Calculated properties

monoclinic CoFeSb4 (space group P2/m) by r²SCAN (remark: metallic, and in good metals electrons carry most of the heat) → bulk over shear modulus 1.28, longitudinal sound speed 4.74 km/s, transverse sound speed 2.93 km/s, mean sound speed 3.23 km/s, Debye temperature 352 K, minimum lattice thermal conductivity 0.79 W/(m K)
tetragonal O12Ru4Sr3 (space group I4/mmm) by r²SCAN (remark: metallic, and in good metals electrons carry most of the heat) → bulk over shear modulus 1.84, longitudinal sound speed 7.03 km/s, transverse sound speed 3.94 km/s, mean sound speed 4.39 km/s, Debye temperature 565 K, minimum lattice thermal conductivity 1.6 W/(m K)
wurtzite copper hydride by r²SCAN → bulk over shear modulus 3.24, longitudinal sound speed 4.96 km/s, transverse sound speed 2.32 km/s, mean sound speed 2.61 km/s, Debye temperature 391 K, minimum lattice thermal conductivity 1.3 W/(m K)
Ba2SrAu6 (space group P6/mmm) by r²SCAN (remark: metallic, and in good metals electrons carry most of the heat) → bulk over shear modulus 2.98, longitudinal sound speed 2.71 km/s, transverse sound speed 1.31 km/s, mean sound speed 1.47 km/s, Debye temperature 145 K, minimum lattice thermal conductivity 0.33 W/(m K)
TiTaNb4 (space group C2/m) by r²SCAN (remark: metallic, and in good metals electrons carry most of the heat) → bulk over shear modulus 6.08, longitudinal sound speed 4.66 km/s, transverse sound speed 1.71 km/s, mean sound speed 1.94 km/s, Debye temperature 221 K, minimum lattice thermal conductivity 0.66 W/(m K)
orthorhombic Co6Ga6Zr (space group Immm) by r²SCAN (remark: metallic, and in good metals electrons carry most of the heat) → bulk over shear modulus 1.77, longitudinal sound speed 5.69 km/s, transverse sound speed 3.23 km/s, mean sound speed 3.59 km/s, Debye temperature 451 K, minimum lattice thermal conductivity 1.2 W/(m K)
hexagonal Au6K4S5 (space group P-62c) by r2SCAN+rVV10 → bulk over shear modulus 2.88, longitudinal sound speed 2.48 km/s, transverse sound speed 1.21 km/s, mean sound speed 1.36 km/s, Debye temperature 137 K, minimum lattice thermal conductivity 0.31 W/(m K)
Ba6Rh2Ag (space group P-31m) by r²SCAN (remark: metallic, and in good metals electrons carry most of the heat) → bulk over shear modulus 2.30, longitudinal sound speed 2.40 km/s, transverse sound speed 1.26 km/s, mean sound speed 1.41 km/s, Debye temperature 118 K, minimum lattice thermal conductivity 0.22 W/(m K)
orthorhombic Mo3Ta3W2 (space group Immm) by r²SCAN (remark: metallic, and in good metals electrons carry most of the heat) → bulk over shear modulus 2.30, longitudinal sound speed 5.21 km/s, transverse sound speed 2.73 km/s, mean sound speed 3.06 km/s, Debye temperature 358 K, minimum lattice thermal conductivity 0.92 W/(m K)
orthorhombic RuSiV2 (space group Ama2) by r²SCAN (remark: metallic, and in good metals electrons carry most of the heat) → bulk over shear modulus 1.81, longitudinal sound speed 7.53 km/s, transverse sound speed 4.25 km/s, mean sound speed 4.73 km/s, Debye temperature 603 K, minimum lattice thermal conductivity 1.6 W/(m K)
orthorhombic chromium(III) oxychloride (CrOCl) (space group Pmmn) by r2SCAN+U+rVV10 → bulk over shear modulus 1.40, longitudinal sound speed 5.19 km/s, transverse sound speed 3.14 km/s, mean sound speed 3.47 km/s, Debye temperature 412 K, minimum lattice thermal conductivity 1.0 W/(m K)
monoclinic AgIr4La8 (space group C2/m) by r²SCAN (remark: metallic, and in good metals electrons carry most of the heat) → bulk over shear modulus 3.41, longitudinal sound speed 2.72 km/s, transverse sound speed 1.25 km/s, mean sound speed 1.41 km/s, Debye temperature 133 K, minimum lattice thermal conductivity 0.29 W/(m K)
orthorhombic Nb3O12Ta2 (space group Pbcn) by r²SCAN (remark: metallic, and in good metals electrons carry most of the heat) → bulk over shear modulus 2.43, longitudinal sound speed 4.91 km/s, transverse sound speed 2.53 km/s, mean sound speed 2.83 km/s, Debye temperature 321 K, minimum lattice thermal conductivity 0.80 W/(m K)
1T-manganese diselenide by r2SCAN+rVV10 (remark: metallic, and in good metals electrons carry most of the heat) → bulk over shear modulus 1.88, longitudinal sound speed 3.44 km/s, transverse sound speed 1.92 km/s, mean sound speed 2.14 km/s, Debye temperature 231 K, minimum lattice thermal conductivity 0.54 W/(m K)
CdO (space group P63/m) by r²SCAN → bulk over shear modulus 6.92, longitudinal sound speed 4.27 km/s, transverse sound speed 1.48 km/s, mean sound speed 1.69 km/s, Debye temperature 186 K, minimum lattice thermal conductivity 0.55 W/(m K) [lab value: CdO (cubic, Fm-3m): Debye temperature = 415 K]
orthorhombic silver bismuth selenide (AgBiSe2) (space group Fdd2) by r2SCAN+rVV10 → bulk over shear modulus 2.64, longitudinal sound speed 2.98 km/s, transverse sound speed 1.49 km/s, mean sound speed 1.68 km/s, Debye temperature 171 K, minimum lattice thermal conductivity 0.39 W/(m K) [lab value: AgBiSe2 (alloy, Fm-3m): longitudinal speed of sound = 2.889 km/s (ultrasonic measurement), transverse speed of sound = 1.459 km/s (ultrasonic measurement), mean speed of sound = 1.636 km/s (Debye average of measured ultrasonic speeds)]